Within GGA-PBEsol, TaNb3B2C2 in Cm is found to have a mean atomic volume of 10.7 Å^3/atom.
Within r2SCAN shifted to the HSE06 gap, gamma-MoNa2O4 is found to have a static refractive index n(0) of 1.78, an ε∞ of 3.18, a refractive index at 589 nm of 1.82, a long-wavelength birefringence of 0.069, a birefringence value (Δn) at λ = 589 nm of 0.074 and an Abbe number (νd) of 33. Experiment gives MoNa2O4 (Fd-3m) a refractive index of 1.714 (powder, at 589 nm, grain immersion).
Within r2SCAN+rVV10, a B3 AlSb (110)/cubic CdSe (110) heterostructure, coincidence cell 2 (remark: this method missed its lab check) is found to have a VBO (AlSb relative to CdSe) of 1.07 eV and a CBO (AlSb relative to CdSe) of 1.41 eV.
Within r2SCAN + spin-orbit coupling, CaCo4Zn8 in I4/mmm, No. 139 is found to have a spin contribution to the magnetization of 0.34 T.
Within r2SCAN meta-GGA, CuNa5O2S in P4/mmm, No. 123 is found to have an in-plane (ab) hole effective mass of 11 mₑ and a m*h,∥c of 4.6 mₑ.
Within r2SCAN meta-GGA, Ca3Pd4Sc in P4/mmm, No. 123 is found to have an imaginary part of the dielectric constant due to interband transitions at 0.5 eV of 47, an imaginary part of the dielectric constant due to interband transitions at 0.75 eV of 55, an imaginary part of the dielectric constant due to interband transitions at 1 eV of 45, an imaginary part of the dielectric constant due to interband transitions at 1.25 eV of 28, an imaginary part of the dielectric constant due to interband transitions at 1.5 eV of 14 and an imaginary part of the dielectric constant due to interband transitions at 2 eV of 7.2.
Ca2RuZn3 in R-3m, No. 166 was studied in r2SCAN meta-GGA, where its bulk modulus K equals 77 GPa.
AsBBa3O3 in P63/mmc, No. 194 was studied in r2SCAN meta-GGA, where its ε∞ equals 4.82, its ε_ion equals 9.33, its refractive index equals 2.20, its double refraction equals 0.012, its reflectivity below the band gap equals 0.140 and its clamped-ion polarisability equals 24.7 Å³ per formula unit.
NiSiTa in F-43m, No. 216 (at 15 GPa) was studied in r2SCAN meta-GGA (remark: without LO-TO splitting), where its highest phonon wavenumber at q = 0 (without LO–TO splitting) equals 346 cm-1.
Within r2SCAN meta-GGA, Ag4AlY5 in P4/mmm, No. 123 is found to have an imaginary part of the dielectric constant due to interband transitions at 3 eV of 8.1 and an imaginary part of the dielectric constant due to interband transitions at 5 eV of 4.5.
In2S2Se2Zn in P1, No. 1 was studied in r2SCAN+rVV10, where its second-order elastic constant C11 equals 53.6 GPa, its second-order elastic constant C12 equals 34.7 GPa, its second-order elastic constant C13 equals 31.3 GPa, its second-order elastic constant C22 equals 55.8 GPa, its second-order elastic constant C23 equals 31.4 GPa and its second-order elastic constant C33 equals 58.3 GPa.
In2Se5Sn in P1, No. 1 was studied in r2SCAN+rVV10 and r2SCAN (remark: signs depend on the cell's orientation), where its piezoelectric polarisation per unit strain, e31 equals 0.08 C/m2, its piezoelectric polarisation per unit strain, e32 equals 0.06 C/m2, its piezoelectric polarisation per unit strain, e33 equals 0.09 C/m2, its piezoelectric polarisation per unit strain, e34 equals 0.08 C/m2, its piezoelectric polarisation per unit strain, e35 equals 0.24 C/m2 and its piezoelectric polarisation per unit strain, e36 equals -0.04 C/m2.